Computed values

Q: What does DFT-HSE06 give for tetragonal BaMg2O7Sn2 (I4/mmm)?
A: The computed Eg^dir is 3.95 eV, the computed electronic band gap Eg with SOC included is 3.20 eV and the computed direct band gap with SOC is 3.92 eV.

Q: What does PBE0 give for skutterudite RhSb3?
A: The computed Eg^dir is 0.74 eV.

Q: What does DFT-r2SCAN give for monoclinic AsBa2F7 (C2/c)?
A: The computed Eg^dir is 6.03 eV.

Q: What does DFT-HSE06 give for PdF2-type NiF2 (Pa-3)?
A: The computed Eg^dir is 5.94 eV.
Experiment gives NiF2 (P42/mnm) a band gap of 9.0 eV.

Q: What does DFT-HSE06 give for triclinic B4K2O7 (P-1)?
A: The computed Eg^dir is 6.69 eV.

Q: What does DFT-HSE06 give for monoclinic AuO (P2_1/c)?
A: The computed Eg^dir is 1.34 eV.

Task: estimate the DFT-HSE06 result for orthorhombic Cd2SSe (Pna2_1).
Answer: computed Eg^dir 1.89 eV

Task: estimate the DFT-HSE06 result for CuC3N2H4Cl3 (P-1).
Answer: computed Eg^dir 2.94 eV

Task: estimate the DFT-HSE06 result for orthorhombic AlAs (Pbam).
Answer: computed Eg^dir 2.34 eV
In experiments on AlAs (zincblende, F-43m), the smallest direct gap is 3.02 eV (300 K).

Q: What does DFT-HSE06 give for BaLaHOF2 (P21/m)?
A: The computed Eg^dir is 5.49 eV and the computed electronic band gap Eg with SOC included is 5.28 eV.

Q: What does DFT-HSE06 give for monoclinic C13H14CdCl2N2 (P2/c)?
A: The computed Eg^dir is 4.19 eV and the computed electronic band gap Eg with SOC included is 3.83 eV.

Q: What does DFT-PBEsol give for tetragonal Br6TeTl2 (P4/mnc)?
A: The computed Eg^dir is 2.19 eV.
When it is measured, the optical gap is 2.06 eV (optical).

Q: What does DFT-HSE06 give for monoclinic Br2Cl4PuTl2 (C2/m)?
A: The computed Eg^dir is 2.25 eV.

Q: What does DFT-HSE06 give for monoclinic C4H4O2 (P2_1)?
A: The computed Eg^dir is 4.94 eV and the computed electronic band gap Eg with SOC included is 4.94 eV.

Q: What does r2SCAN+rVV10 give for monoclinic Cl6Rb2Sr (C2/m)?
A: The computed Eg^dir is 3.16 eV.

Q: What does DFT-HSE06 give for rhombohedral Co2Si3Te3 (R-3)?
A: The computed Eg^dir is 1.39 eV.